Computed values

Experimentally, LuH2 (Fm-3m) has a band gap of 0 eV (cubic fluorite, metallic, no gap). fluorite-type LuH$_{2}$ was studied in LDA (VWN)+SOC, where its calculated band gap equals 0.00 eV. Within PW91, NiK$_{2}$F$_{6}$ [Fm$\bar{3}$m, #225] is found to have a calculated band gap of 1.83 eV. Within DFT-r2SCAN, FeMnAs [Pnma, #62] is found to have a calculated band gap of 0.00 eV. In experiments on SrS (Fm-3m), the band gap is 4.3 eV (rock salt, indirect). Within DFT-r2SCAN, rock-salt SrS is found to have a calculated band gap of 2.91 eV. Within DFT-HSE06, WTa$_{2}$K$_{2}$O$_{9}$ [P3, #143] is found to have a calculated band gap of 3.57 eV. Within DFT-HSE06, CuNa$_{4}$F$_{6}$ [P$\bar{1}$, #2] is found to have a calculated band gap of 4.92 eV. Within PBE+D3, the (1 0 0) face of Al$_{2}$In$_{3}$As$_{5}$ [Imm2, #44] (4.2 Å thick film) is found to have a calculated band gap of 1.73 eV. Within DFT-HSE06, CaYO2(NO2) [Cmm2] is found to have a calculated band gap of 3.39 eV. CsSb$_{2}$F$_{7}$ [Fmm2, #42] was studied in DD-r2SCANH with spin-orbit coupling, where its calculated band gap equals 6.96 eV. Measurements on unstrained HfSiO4 (amorphous) find a band gap of 6.0 eV. HfSiO$_{4}$ [Cmmm, #65] (+4.5% shear, axes [010] and [100]) was studied in HSE06@PBE, where its calculated band gap equals 3.81 eV. Within DFT-r2SCAN, BAlN$_{2}$ [P3m1, #156] is found to have a calculated band gap of 4.79 eV. Within G0W0 with spin-orbit coupling, PtTl$_{2}$Cl$_{6}$ [Fm$\bar{3}$m, #225] is found to have a calculated band gap of 3.49 eV.